formula, space group, case, theory, remark, result, expt.
Ti(O₀.₉₆₉Se₀.₀₃₁)₂, Pbca, chemically disordered alloy, HSE06, -, calculated band-gap energy (incl. SOC) 2.11 eV, -
Na₂CmF₆, P-3, -, HSE06, -, calculated electronic band gap 2.03 eV, -
NbPtGa, F-43m, valence-band holes, HSE06 + spin-orbit coupling, -, thermoelectric power at room temperature and a carrier density of 1e+18 cm⁻³ 422 uV/K; thermoelectric power at room temperature and a carrier density of 1e+19 cm⁻³ 236 uV/K; thermoelectric power at room temperature and a carrier density of 1e+20 cm⁻³ 123 uV/K; thermoelectric power at room temperature and a carrier density of 1e+21 cm⁻³ 55 uV/K, -
CuRe₂(NH₃)₄O₈, P-1, -, r2SCAN+rVV10, -, mh* along [01−1] 2.8 m_0, -
cubic perovskite SrFeO₃, -, +2% biaxial strain in the (111) plane, HSE06, -, calculated electronic band gap 0.00 eV, "SrFeO3 (Pm-3m): band gap 0.0 eV (film, ellipsometry)"
Hf₅ZnB₈, P-6m2, -, r²SCAN, -, V/N 11.3 Å3/atom, -
Fr₃Ca₂Cl₇, I4/mmm, -, r2SCAN+rVV10 shifted to the HSE06 gap, -, "ordinary index no at 589 nm (E ⊥ c) 1.68; n (E ∥ c, λ = 589 nm) 1.69", -
amorphous AlN, -, "Al vacancy, mean over sites", HSE06, this method missed its lab check in oxides; a learned potential made the glass; only 1 of 6 sites gave a value, "unrelaxed charge transition level from E_VBM, -2 → -1 in the -2 geometry 0.71 eV; energy separation from the vertical -2 → -1 level up to the conduction band edge 2.68 eV", -